Simulation summary

tetragonal HoTlTe$_4$ [P4/nbm] / r2SCAN meta-GGA / aa component of the lattice thermal conductivity tensor at 300 K (BTE with r2SCAN force constants): 0.77 W/(m K) / lattice thermal conductivity along the b axis at 300 K (BTE, r2SCAN): 0.77 W/(m K) / r2SCAN BTE lattice thermal conductivity along c at 300 K: 0.26 W/(m K) / phonon mean free path at 50% cumulative lattice thermal conductivity at 300 K (BTE, r2SCAN): 6.7 nm / directionally averaged lattice thermal conductivity κ$_l$ at 300 K for a monoisotopic composition (Peierls–Boltzmann equation, r2SCAN): 0.60 W/(m K) / τ$_{4ph}$⁻¹/τ$_{tot}$⁻¹ for heat-carrying modes (r2SCAN-BTE, T = 300 K): 15.6 %
orthorhombic InAgTeS [I2$_1$2$_1$2$_1$], under uniaxial strain of +2% in the [100] direction, other dimensions fixed / HSE06@PBE / theoretical minimum direct energy gap: 1.032 eV
trigonal Re$_2$MnO$_8$ [P-3m1], (0001) biaxial strain, ε = +1.5% / HSE06+BSE (remark: not the ground state) / binding energy of the lowest Q = 0 exciton: 1.287 eV / lowest bright exciton energy: 2.877 eV / n$_{BSE}$(589 nm): 2.053
rhombohedral Sn$_3$Y$_8$AsTe$_4$ [R-3m] / r2SCAN+rVV10 / shear elastic modulus: 39.1 GPa / E-modulus: 96.9 GPa / Poisson ratio (ν): 0.24 / ρ$_{calc}$: 5.90 g/cm^3 / B: 62.1 GPa / A$_U$: 0.96
TiTa4S10 [C2/m] / r2SCAN+rVV10 / heat of formation: -1.3 eV atom⁻¹
rhombohedral ZnPdCe$_2$O$_6$ [R-3] / r2SCAN meta-GGA / heat of formation: -2.4 eV atom⁻¹
(11-20)-oriented trigonal Zr$_2$N$_2$S surface [P-3m1], film thickness 3.6 Å / HSE06 hybrid DFT / theoretical VBM–CBM gap: 1.7 eV; vs measured: Zr2N2S (P63/mmc): optical gap = 2.9 eV (film, nanostructure, 99 nm, ellipsometry)
rhombohedral ZrCaN$_2$ [R-3m], (0001) biaxial strain, ε = +1% / DFT (PBEsol) / mean atomic volume: 13 A^3/atom
stannite-type CdCu$_2$GeTe$_4$ / HSE06 hybrid DFT / heat of formation: -0.3 eV atom⁻¹
Ni2In-type Co$_2$Ge / r2SCAN meta-GGA / ρ$_{calc}$: 9.16 g/cm^3 / formation energy ΔE$_{cp}$ relative to the most competing phases: 138 meV atom⁻¹ / cohesive energy: 4.38 eV atom⁻¹ / DOS(E$_F$): 0.62 per eV per atom; vs measured: density = 8.91 g/cm³ (hexagonal)
CuNpBr6 [C2] / r2SCAN+rVV10 shifted to the HSE06 gap / theoretical excess of the optical onset over the energy gap: 0.09 eV / direct absorption edge (α = 10 μm⁻¹): 1.78 eV / α at 589 nm (direct transitions only): 1.0 per μm / ideal solar cell efficiency for a 0.5 μm thick absorber with direct absorption only: 24.9 %
InAl2N3 [Cmc21], (100) surface, ending in InN over Al, from the bulk band edges / r2SCAN meta-GGA / surface ionization energy: 5.7 eV
monoclinic Y$_{13}$Lu$_3$O$_{24}$ [C2] / r2SCAN meta-GGA (remark: signs depend on the cell's orientation) / electronic part of the linear electro-optic coefficient r$_{12}$: 0.05 pm/V / electronic part of the linear electro-optic coefficient r$_{32}$: -0.07 pm/V / electronic part of the linear electro-optic coefficient r$_{61}$: 0.05 pm/V / electronic part of the linear electro-optic coefficient r$_{43}$: -0.07 pm/V / electronic part of the linear electro-optic coefficient r$_{22}$: 0.02 pm/V / electronic part of the linear electro-optic coefficient r$_{41}$: 0.00 pm/V
monoclinic Au$_3$IrSr$_6$ [P2$_1$/c] / r2SCAN meta-GGA / electronic density of states N(E$_F$) with SO coupling: 0.42 per eV per atom
trigonal UPaPbS$_6$ [P-31c] / r2SCAN+rVV10 / number of 6s electrons per lead atom in filled states: 1.9 / centre of gravity of the occupied Pb 6s states with respect to the top of the valence band: -7.22 eV / number of 6p electrons per lead atom in filled states: 1.4 / number of 6d electrons per protactinium atom in filled states: 2.7 / number of 5f electrons per protactinium atom in filled states: 1.6 / centre of gravity of the occupied Pa 5f states with respect to the top of the valence band: -1.81 eV
sulvanite NbCu$_3$S$_4$ [P-43m], Nb-on-Cu antisite / r2SCAN with HSE06 band edges / E(+/0) - E$_{VBM}$: 1.28 eV / donor ionization energy (+/0): 1.35 eV / acceptor ionization energy (0/-): 2.17 eV / E$_{CBM}$ - E(0/-): 0.46 eV